Simulation summary

tetragonal ordered LiHf0.5Zr0.5ON (P4/mmm)
functional: DFT-r2SCAN
electric field gradient (EFG) Vzz at nitrogen nuclei: -1.57 ×10²¹ V/m²
ηQ(N): 0.46
magnitude of e²qQ/h at the N site: 0.777 MHz
max. NQR freq. (N): 0.673 MHz

Hf2SiGe (Amm2)
functional: DFT-r2SCAN
ρ: 10.89 g/cm3
average nearest-neighbor distance: 2.598 Å
cell parameter a: 3.771 Å
unit-cell parameter b: 3.736 Å
unit-cell edge length c: 9.905 Å
avg. NN distance at the Hf site (7 neighbors): 2.779 Å

orthorhombic AgGaSeTe (I212121)
functional: r²SCAN + spin-orbit coupling
remark: The undoped crystal's own electrons and holes change the coefficient by 10 μV/K or more up to 10¹⁸ per cm³ at 900 K, and the second set's often at heavier doping and lower temperature too. Those values hang on the gap, and on giving electrons and holes the same relaxation time. r2SCAN usually makes a gap too narrow. HSE06 gives these bands a gap of 1.18 eV
undoped electrical conductivity over relaxation time along the a axis at 600 K: 0.0031 ×10¹⁸ per Ω m s
undoped electrical conductivity over relaxation time along the a axis at 900 K: 0.061 ×10¹⁸ per Ω m s
undoped electrical conductivity over relaxation time along the b axis at 600 K: 0.0026 ×10¹⁸ per Ω m s
undoped electrical conductivity over relaxation time along the b axis at 900 K: 0.053 ×10¹⁸ per Ω m s
undoped electrical conductivity over relaxation time along the c axis at 600 K: 0.0032 ×10¹⁸ per Ω m s
undoped electrical conductivity over relaxation time along the c axis at 900 K: 0.063 ×10¹⁸ per Ω m s

triclinic Au2MoPd2Te5 (P1)
functional: r²SCAN+rVV10
mean atomic volume: 23.3 Å3/atom

bixbyite In2O3
functional: optB88-vdW
mean atomic volume: 13.4 Å3/atom
experiment: volume 12.94 Å³/atom (diffraction)

tetragonal LiVZr (P4/nmm), pressurized to 2.5 GPa
functional: DFT-PBEsol
mean atomic volume: 17.3 Å3/atom

triclinic BO8P2RbZn (P-1)
functional: DFT-r2SCAN
rms displacement u_rms of Rb along [100] at T = 298 K: 0.155 Å
rms displacement of Rb along the b axis at 298 K: 0.170 Å
rms vibrational amplitude of rubidium in the c direction at 298 K: 0.176 Å
rms displacement u_rms of Zn along [100] at T = 298 K: 0.107 Å
rms displacement of Zn along the b axis at 298 K: 0.107 Å
rms vibrational amplitude of zinc in the c direction at 298 K: 0.101 Å

SnGe4 (R3m), +1.6% uniaxial strain along [0001]
functional: MS1
calculated E_gap: 0.00 eV

TaO(AsO4) (P4/n)
functional: DFT-r2SCAN
low-frequency dielectric constant: 14.6

LiSbTe2 (R-3m)
functional: DFT-PBEsol
minimum optical phonon frequency ω_min at the Γ point (imaginary modes negative): 66.96 cm-1

Y5Se2S5 (C2/m)
functional: DFT-r2SCAN
CIELAB lightness L*: 48
colour parameter a*: 0.00
CIELAB b* (+ yellow, − blue): -9
metric chroma C*ab: 9

Pm-3m TbZn(100) on I4/mmm Ca4P2O(001)
functional: r²SCAN+rVV10
closest atomic contact across the interface: 2.35 Å
interface dipole: 1.54 eV

orthorhombic AlN2Y (Pna21)
functional: DFT-PBEsol
mean atomic volume: 13.6 Å3/atom

monoclinic CaGa4 (C2/m)
functional: DFT-r2SCAN
ωp: 3.3 eV
r.m.s. band velocity at the Fermi level: 0.74 ×10⁶ m/s
electron–phonon coupling-weighted log-average phonon energy ħω_log: 10 meV
λ-weighted rms phonon frequency √⟨ω²⟩: 14 meV
electron-phonon coupling constant λ times mean square phonon energy: 75 meV²
phonon energy at 50% of the integrated e-ph coupling strength λ: 9.4 meV

BiZn2VO6 (P-1), (010) surface, ending in ZnO over O, from the bulk band edges
functional: DFT-HSE06
surface EA: 3.25 eV

monoclinic Cl2NbS2 (C2/m), T/K = 600
functional: r²SCAN+rVV10
median phonon group velocity (heat-carrying modes, minimum-κ direction): 1.5 km/s
median heat-carrier lifetime in the least thermally conductive direction: 14 ps

BrH phase III, ε_biax = -1.2% in the (001) plane
functional: r²SCAN+D3(BJ)
average electron effective mass: 0.39 m_e

orthorhombic K3S4Sb, conduction-band electrons
functional: HSE06 + spin-orbit coupling
Seebeck coefficient at room temperature and a carrier concentration of 1e+18 cm⁻³: -480 μV/K
Seebeck coefficient at room temperature and a carrier concentration of 1e+19 cm⁻³: -291 μV/K
Seebeck coefficient at room temperature and a carrier concentration of 1e+20 cm⁻³: -137 μV/K
Seebeck coefficient at room temperature and a carrier concentration of 1e+21 cm⁻³: -39 μV/K

triclinic CaGe2O5, small electron polaron
functional: DFT-r2SCAN
remark: no self-trapped carrier was found
self-trapping energy EST: 0.00 eV

orthorhombic IrMg3Pd2 (Cmmm)
functional: DFT-r2SCAN
bare conduction-electron plasma energy Ep: 5.48 eV
minimum unscreened plasma energy over polarizations: 5.24 eV
lowest volume plasmon energy Ep: 15.23 eV
localized surface plasmon resonance quality factor −ε1/ε2 at 633 nm: 0.53
solar absorptance αs (opaque): 34 %
visible transmittance T_vis at a film thickness of 10 nm: 28 %

trigonal CaMg5P4 (P-3m1)
functional: DFT-r2SCAN
highest phonon frequency ω_max: 411 cm-1
highest zone-centre LO frequency: 411 cm-1
average phonon wavenumber: 234 cm-1
θD (from mean phonon frequency): 449 K
largest phonon band gap: 0 cm-1
zero-point vibrational energy (ZPVE): 43.5 meV per atom

löllingite-type As2Ru, holes in the valence band
functional: HSE06 + spin-orbit coupling
Seebeck coefficient at 600 K and a carrier concentration of 1e+18 cm⁻³: 628 μV/K
Seebeck coefficient at 600 K and a carrier concentration of 1e+19 cm⁻³: 432 μV/K
Seebeck coefficient at 600 K and a carrier concentration of 1e+20 cm⁻³: 252 μV/K
Seebeck coefficient at 600 K and a carrier concentration of 1e+21 cm⁻³: 127 μV/K

hexagonal Ir6MoRh (P-6m2)
functional: DFT-r2SCAN
intraband plasma frequency: 5.87 eV
rms band velocity at the Fermi level: 4.35 ×10⁵ m/s
ρ0λ product: 6.88 ×10⁻¹⁶ Ω m²
lowest Drude plasma frequency: 5.43 eV
largest intraband plasma frequency: 6.66 eV
product of resistivity and electron mean free path along the most favourable axis: 5.24 ×10⁻¹⁶ Ω m²

amorphous Hf-La-Ba-O (cation ratio Hf:La:Ba = 77:18:5)
functional: r²SCAN+rVV10
remark: a learned potential made the glass; this method failed its lab check; its conductivities tend to be low
κAF(600 K): 0.860 W/mK